{"formula": "Cs2Li2Pb5", "sg": "Amm2", "xc": "r2SCAN", "volume [Å³ per atom]": 41}
{"formula": "Ac2AsTe", "sg": "P63/mmc", "xc": "PBEsol", "volume [Å³ per atom]": 34}
{"formula": "Sr5CaSn3", "sg": "Imm2", "xc": "PBE", "volume [Å³ per atom]": 42}
{"formula": "Cs2Pt4AuP2", "sg": "Cmmm", "xc": "r2SCAN+rVV10", "volume [Å³ per atom]": 24}
{"formula": "alpha-GeTe", "sg": "R3m", "case": "-1% biaxial strain in the (0001) plane", "xc": "PBE", "volume [Å³ per atom]": 28, "expt.": "unstrained GeTe (Fm-3m): volume = 26.81 Å³/atom (diffraction)"}
{"formula": "Sr2AlSbO6", "sg": "Fm-3m", "xc": "HSE06", "volume [Å³ per atom]": 12}
{"formula": "MnPtBe2", "sg": "P4/mmm", "xc": "r2SCAN", "volume [Å³ per atom]": 11}
{"formula": "Ba2CdH6", "sg": "P-3m1", "xc": "HSE06", "volume [Å³ per atom]": 15}
{"formula": "TlTaS2", "sg": "P63/mmc", "xc": "r2SCAN", "volume [Å³ per atom]": 22}
{"formula": "SbSeBr", "sg": "Pnma", "xc": "vdW-DF-cx", "volume [Å³ per atom]": 28}
{"formula": "fluorite-type PtAl2", "sg": "Fm-3m", "xc": "PBE", "volume [Å³ per atom]": 18, "expt.": "volume = 17.20 Å³/atom (diffraction)"}
{"formula": "AuGa2", "sg": "Fm-3m", "xc": "revPBE", "volume [Å³ per atom]": 21, "expt.": "volume = 18.57 Å³/atom (diffraction)"}